DFT results

Q: What does DFT-PBEsol give for MgZn2S2Se (I-4m2)?
A: The Debye characteristic temperature from elastic data is 312.4 K.

Task: estimate the DFT-PBEsol result for tetragonal TiHfCN (#123).
Answer: Debye characteristic temperature from elastic data 674.6 K

Task: estimate the DFT-r2SCAN result for tetragonal Ti₂RuAl (#123) (at the lattice parameters of Ti₂RuCu).
Answer: Debye characteristic temperature from elastic data 475.3 K

Task: estimate the PET-OMAD-S (machine-learned potential) result for Ga3AlAs4 (R3m).
Answer: Debye characteristic temperature from elastic data 321.4 K

Task: estimate the DFT-PBEsol result for merenskyite (PdTe₂) (pressure: 1 GPa).
Answer: Debye characteristic temperature from elastic data 229.8 K
In experiments on PdTe2 (trigonal CdI2 type, P-3m1) at ambient pressure, the Debye temperature is 202 K (single crystal, calorimetric, thermal relaxation calorimetry).

Q: What does DFT-r2SCAN give for hexagonal W₂CSi (#187)?
A: The Debye characteristic temperature from elastic data is 512.0 K.

Task: estimate the PBE+D4 result for trigonal MgLi₂O₂ (#164).
Answer: Debye characteristic temperature from elastic data 899.4 K

Q: What does DFT-PBEsol give for tetragonal ordered Sc₀.₅In₀.₅N (#123)?
A: The Debye characteristic temperature from elastic data is 621.7 K.

Q: What does DFT-PBEsol give for hexagonal TaB₂?
A: The Debye characteristic temperature from elastic data is 659.7 K.
Experiment gives TaB2 (P6/mmm) a Debye temperature of 545 K.

Q: What does PET-OMAD-S (machine-learned potential) give for orthorhombic ZrCo₂Si₂ (#69)?
A: The Debye characteristic temperature from elastic data is 558.8 K.

Task: estimate the DFT-r2SCAN result for cubic Pt (#225).
Answer: Debye characteristic temperature from elastic data 210.8 K
In the lab, Pt (Fm-3m) shows a Debye temperature of 225 K (average value).

Q: What does DFT-PBEsol give for wurtzite BP?
A: The Debye characteristic temperature from elastic data is 1067 K.
In experiments on BP (F-43m), the Debye temperature is 985 K.

Task: estimate the DFT-PBEsol result for monoclinic ordered MgSe₀.₇₅Te₀.₂₅ (#8).
Answer: Debye characteristic temperature from elastic data 224.1 K

Q: What does DFT-PBEsol give for trigonal Mg₃P₂ (#164)?
A: The Debye characteristic temperature from elastic data is 446.4 K.

Task: estimate the GFN1-xTB (tight binding) result for cubic Cu₃AgI₄ (#215).
Answer: Debye characteristic temperature from elastic data 175.8 K

Task: estimate the PET-OMAD-S (machine-learned potential) result for low cristobalite (SiO₂).
Answer: Debye characteristic temperature from elastic data 531.5 K
As measured, it has a Debye temperature of 475 K (α-cristobalite, calorimetric, low-temperature limit, approximate).

Q: What does DFT-PBEsol give for orthorhombic NiAl₂ (#63)?
A: The Debye characteristic temperature from elastic data is 369.1 K.

Task: estimate the DFT-PBEsol result for hexagonal TiAgAl₂ (#187).
Answer: Debye characteristic temperature from elastic data 452.6 K

Task: estimate the DFT-PBEsol result for orthorhombic BaCl₂.
Answer: Debye characteristic temperature from elastic data 191.7 K

Q: What does DFT-PBEsol give for trigonal HfNbSi (#156)?
A: The Debye characteristic temperature from elastic data is 273.5 K.

Task: estimate the DFT-PBEsol result for trigonal BeZn₂S₃ (#156).
Answer: Debye characteristic temperature from elastic data 420.0 K

Task: estimate the DFT-PBEsol result for alpha-Hf.
Answer: Debye characteristic temperature from elastic data 242.4 K
Experiment gives it a Debye temperature of 253 K.

Q: What does DFT-PBEsol give for trigonal IrRhAg₂ (#156)?
A: The Debye characteristic temperature from elastic data is 307.5 K.

Q: What does DFT-PBEsol give for tetragonal TaW₂ (#139)?
A: The Debye characteristic temperature from elastic data is 345.7 K.

Q: What does DFT-PBE give for B2 CaPd?
A: The Debye characteristic temperature from elastic data is 231.8 K.